At the PET-MAD-S 1.6 (machine-learned potential) level, In2Se2TeS in C2/m, no. 12 (superlattice, 2/2 stacking) shows a volume per atom of 26.9 Å^3/atom.

At the r2SCAN+rVV10 level, NaInTeS in Cc, no. 9 shows a formation energy relative to the convex hull of 50 meV/atom, an atomization energy per atom of 3.22 eV atom⁻¹, a theoretical density of 4.11 g/cm^3 and a ΔH_f (incl. SOC) of -0.873 eV atom⁻¹.

According to PBEsol, InNi4Ga3 in R-3m (+1.5% uniaxial strain along [11-20]) has a DOS near E_F (about ±0.2 eV) of 0.439 states/eV per atom, a strain energy per atom of 0.984 meV/atom and a σ (uniaxial, tension positive) of 1.640 GPa.

At the r²SCAN level, HfFeCo2 in R-3m shows a net magnetization of 1.01 T and a spin polarisation at the Fermi level of -50 %.

At the r2SCAN with spin–orbit coupling level, GeSe2 in Ibam, no. 72 (remark: The undoped crystal's own electrons and holes change the coefficient by 10 μV/K or more up to 10¹⁸ per cm³ at 900 K, and the second set's often at heavier doping and lower temperature too. Those values hang on the gap, and on giving electrons and holes the same relaxation time. r2SCAN usually makes a gap too narrow. HSE06 gives these bands a gap of 1.71 eV) shows an intrinsic carrier density at 600 K of 1.2e+15 cm⁻³ and an intrinsic carrier density at 900 K of 1e+17 cm⁻³.

At the r²SCAN level, AgMg2F5 in Cmcm shows a m*_h,a of 1.8 m0 and an effective mass of holes in the c direction of 8.0 m0.

At the HSE06 level, Sr4P2O in P21/m, no. 11 shows a calculated minimum direct band gap of 1.03 eV and a calculated SOC-corrected band gap of 1.03 eV.

At the r2SCAN with spin–orbit coupling level, free carriers (electrons) in Ag4TiSe4 in I-42m, no. 121 (remark: The undoped crystal's own electrons and holes change the coefficient by 10 μV/K or more up to 10¹⁸ per cm³ at 900 K, and the second set's often at heavier doping and lower temperature too. Those values hang on the gap, and on giving electrons and holes the same relaxation time. r2SCAN usually makes a gap too narrow) shows a thermoelectric power at room temperature and a carrier density of 1e+18 cm⁻³ of -575 uV/K, a thermoelectric power at room temperature and a carrier density of 1e+19 cm⁻³ of -379 uV/K, a thermoelectric power at room temperature and a carrier density of 1e+20 cm⁻³ of -197 uV/K and a thermoelectric power at room temperature and a carrier density of 1e+21 cm⁻³ of -56 uV/K.

At the r²SCAN level, GdRh2In in P4/mmm, no. 123 shows a partial DOS of Gd 5d states at E_F per eV and Gd atom of 0.085, a partial DOS of Gd 4f states at E_F per eV and Gd atom of 0.009, a partial DOS of Rh 4d states at E_F per eV and Rh atom of 0.13, a partial DOS of In 5s states at E_F per eV and In atom of 0.075 and a partial DOS of In 5p states at E_F per eV and In atom of 0.20.

At the r2SCAN+rVV10 level, ordered Sn0.5Ge0.5S in Pmc21, no. 26 (temp. 300 K) shows a median group velocity of heat-carrying phonons along the direction of lowest thermal conductivity of 1.6 km/s and a τ_median of heat carriers along the axis of smallest κ of 17 ps.

According to MS2, Tl3AsSe3 in R3m has a formation energy of -0.28 eV atom⁻¹.

At the r²SCAN level, Cu2As in P4/nmm, no. 129 shows a bulk resistivity times mean free path along the axis where the product is largest of 13.3 ×10⁻¹⁶ Ω m².

At the PBEsol+DMFT level, YRu3AlSn in P6/mmm shows a largest persistent d-electron local moment in the paramagnet of 0.272 μB, a largest instantaneous d-shell magnetic moment of 1.507 μB and a ratio of the quasiparticle effective mass to the band mass of 1.331.

According to r2SCAN+rVV10 with HSE06 band edges, rhombohedral MoB2(01-12) on hexagonal InN(0001)B, lattice match 3 (remark: this method failed a lab check: a barrier's change between two metals on one substrate) has an electron Schottky barrier of -0.711 eV and a hole Schottky barrier of 1.40 eV.

According to AM05, α-CsCl in Pm-3m, no. 221 has a volume per atom of 35.9 Å^3/atom. Experiment gives it a volume of 34.84 Å³/atom (diffraction).

According to HSE06, NaGdPo2 in R-3m, no. 166 has a calculated bandgap energy of 1.51 eV.